| Compound | Symmetry | Functional | Remark | Result | expt. |
|---|---|---|---|---|---|
| Ti2MoAu | Fm-3m | GGA-PBEsol | - | cell volume per atom 15.6 A^3/atom | - |
| orthorhombic HfO2 | Pbca | AM05 | doubtful: it includes the strain energy of another functional's geometry | ΔHf -3.43 eV atom⁻¹ | HfO2 (P21/c): formation enthalpy = -1117 kJ/mol (298 K) |
| monoclinic C3H3ClN2O3 | P2_1/m | HSE06+D3 | - | average first-shell bond length around the Cl site 1.664 Å | - |
| hexagonal Na3Sb | P63/mmc | HSE06 + SOC | - | intrinsic carrier concentration ni at T = 600 K 4e+15 cm⁻³; intrinsic carrier concentration ni at T = 900 K 1.4e+17 cm⁻³ | - |